{"formula": "monoclinic CeCl₉Cu₂K₃", "sg": "No. 12", "xc": "r2SCAN+rVV10", "net magnetic moment μ [μB/atom]": 0.10}
{"formula": "tetragonal Au₃CrTi₄", "sg": "No. 123", "xc": "r²SCAN", "net magnetic moment μ [μB/atom]": 0.00}
{"formula": "rhombohedral BiSeU₂", "sg": "No. 166", "xc": "r²SCAN", "net magnetic moment μ [μB/atom]": 0.00}
{"formula": "rhombohedral NpRb₂S₆Ta", "sg": "No. 166", "xc": "r2SCAN+rVV10", "net magnetic moment μ [μB/atom]": 0.00}
{"formula": "orthorhombic Au₅La₃Si₂", "sg": "No. 63", "xc": "r²SCAN", "net magnetic moment μ [μB/atom]": 0.00}
{"formula": "tetragonal HfMn₂Ta", "sg": "No. 123", "xc": "r²SCAN", "net magnetic moment μ [μB/atom]": 0.13}
{"formula": "CoRh2Pt5", "sg": "Fmmm", "xc": "r²SCAN", "net magnetic moment μ [μB/atom]": 0.78}
{"formula": "La2ZrCo9", "sg": "R-3m", "xc": "r²SCAN", "net magnetic moment μ [μB/atom]": 0.96}
{"formula": "shandite-type Ni₃S₂Tl₂", "xc": "r²SCAN", "net magnetic moment μ [μB/atom]": 0.06}
{"formula": "tetragonal BiO₂Sm₂", "sg": "No. 139", "xc": "PBEsol+SOC", "net magnetic moment μ [μB/atom]": 2.05}
{"formula": "orthorhombic Ag₇Li₃Sn₂", "sg": "No. 69", "xc": "r²SCAN", "net magnetic moment μ [μB/atom]": 0.00}
{"formula": "inverse Heusler AlCoMn₂", "sg": "No. 216", "xc": "GGA-PBEsol", "remark": "doubtful", "net magnetic moment μ [μB/atom]": 0.50, "expt.": "net moment 0.482 μB/atom (on a polycrystal)"}